Q: What does PET-MAD-S 1.6 (machine-learned potential) give for indium gallium molybdenum oxide (InGaMo2O8) (space group P-3m1, trigonal)?
A: The volume per atom is 16.8 Å^3/atom.

Q: What does r2SCAN give for AuAsO4 (space group C2/c) (at 600 K)?
A: The a-axis lattice thermal conductivity of a single 100 nm grain is 3.9 W/m·K, the intragrain lattice thermal conductivity along b for a grain size of 100 nm is 1.4 W/m·K and the intragrain lattice thermal conductivity along c for a grain size of 100 nm is 3.6 W/m·K.

Task: estimate the r2SCAN result for the intermetallic Ba3Au2In4(001) surface (space group C2/m, monoclinic) (outermost layer Ba, subsurface In).
Answer: workfunction 2.74 eV

Task: estimate the r2SCAN result for strontium aluminum silicide (Sr2Al3Si) (space group R-3m, rhombohedral).
Answer: absorption cross section per unit volume of a small sphere in water from 400 to 700 nm 16 μm²/μm³ and absorption cross section per unit volume of a small sphere in water from 700 to 1350 nm 4.3 μm²/μm³

Task: estimate the HSE06 result for chalcopyrite CdSiAs2.
Answer: calculated lowest direct bandgap 1.43 eV and bandgap calculated with spin–orbit coupling (SOC) 1.39 eV
In the lab, CdSiAs2 (I-42d) shows a band gap of 1.6 eV and a band gap of 1.55 eV (chalcopyrite, 298 K, direct).

Q: What does HSE06+SOC give for strontium tin telluride (Sr2SnTe3) (space group Immm, orthorhombic)?
A: The thermopower of the undoped material at 900 K assuming DOS-proportional scattering is -733 μV/K.

Task: estimate the r²SCAN+rVV10 result for intermetallic AgIn12Bi6 (space group R-3, rhombohedral).
Answer: electronic density of states at the Fermi level N(E_F) 0.44 per eV per atom

Q: What does r2SCAN give for yttrium copper germanide (YCu2Ge2) (space group I4/mmm, tetragonal)?
A: The avg. on-site spring constant k of Y is 95 N/m, the avg. on-site spring constant k of Cu is 92 N/m and the avg. on-site spring constant k of Ge is 160 N/m.

Task: estimate the G0W0@PBE result for Sr2CdGe2OS6 (space group P-421m) (on the r2SCAN structure).
Answer: calculated lowest direct bandgap 4.07 eV
Experimentally, it has a band gap of 3.13 eV (tetragonal).

Q: What does r2SCAN give for lanthanum gallium germanide (La8GaGe2) (space group C2/m, monoclinic)?
A: The magnetic moment at the Ge site is -0.04 Bohr magnetons.

Task: estimate the r2SCAN result for intermetallic Fe5Ni6Pd (space group Cmmm, orthorhombic).
Answer: stiffness matrix element C44 110 GPa, stiffness matrix element C55 116 GPa and stiffness matrix element C66 115 GPa

Q: What does rev-vdW-DF2 give for cubic ZrCaF6 (space group Fm-3m, cubic) (remark: without LO-TO splitting)?
A: The top zone-centre optical mode is 618 1/cm.
Measurements on ZrCaF6 (Fm-3m) find a highest zone-centre phonon of 637 cm⁻¹ (powder, 295 K, micro-Raman).